Calculated properties

WMn₄Ru (space group No. 216) by r²SCAN (remark: metallic, and in good metals electrons carry most of the heat) => B/G 1.57, longitudinal elastic wave velocity (v_l) 5.51 km/s, S-wave velocity V_S 3.24 km/s, average sound speed v_avg 3.59 km/s, θ_Debye 459 K, amorphous limit of the lattice thermal conductivity 1.2 W/m-K
InAl₃Sb₂As₂ (space group No. 8), biaxially strained by +1.6% in the (010) plane by PET-MAD-S 1.6+D3(BJ) (machine-learned potential) (remark: without LO-TO splitting) => highest optical phonon frequency at Γ 346 1/cm
barium indate (space group No. 12) by r²SCAN => static dielectric constant ε_0 15.1
CaCu₂SnS₄ (space group No. 121) by r²SCAN => static dielectric constant ε_0 9.8
BaCaAgF₇ (space group No. 14) by r²SCAN => electron occupation of the 4d subshell per silver atom 8.9, normalized first moment of the occupied Ag 4d projected density of states about the VBM -3.54 eV, electron occupation of the 5p subshell per barium atom 5.9, normalized first moment of the occupied Ba 5p projected density of states about the VBM -9.08 eV, electron occupation of the 2p subshell per fluorine atom 5.7, normalized first moment of the occupied F 2p projected density of states about the VBM -2.14 eV
SrMg3TiN4 (space group Cm) by r²SCAN => principal component of the electric field gradient at the strontium site 5.71 ×10²¹ V/m², η_Q(Sr) 0.85, absolute value of the nuclear quadrupole coupling constant of strontium 42.1 MHz, highest ν_NQR(Sr) 6.59 MHz, principal component of the electric field gradient at the titanium site 4.26 ×10²¹ V/m², η_Q(Ti) 0.53
Cu2InAlTe4 (space group I-42m), Te vacancy, in the growth that favours it most by r²SCAN+rVV10 with HSE06 band edges (remark: further charges may be stable) => midgap formation energy 2.15 eV
C10H16N4O4 (space group P21/c) by HSE06+D3(BJ) => cell volume per atom 9.2 Å³/atom; vs observed: volume = 9.65 Å³/atom (diffraction)
1T-hafnium diselenide (space group No. 164), Se diffusion via vacancies, ion charge: -2, path: the easiest that leads in all three directions by r²SCAN+rVV10 on a learned potential's paths => activation energy for migration in all three dimensions 2.41 eV
normal spinel magnesium indium sulfide by r²SCAN => static dielectric constant ε_0 11.4
C15 ZrCo₂ (space group No. 227), ε_biax = +1.5% in the (001) plane, all other strains zero by r²SCAN (remark: without LO-TO splitting) => highest optical phonon frequency at Γ 281 1/cm
BaMg₄Zn₉ (space group No. 140) by r²SCAN => plasma frequency ω_p 2.84 eV, root mean square (RMS) electron velocity on the Fermi surface 5.32 ×10⁵ m/s, ρ_0λ product 35.3 ×10⁻¹⁶ Ω m², minimum plasma frequency 2.71 eV, ω_p,max 3.09 eV, best-axis ρλ 31.3 ×10⁻¹⁶ Ω m²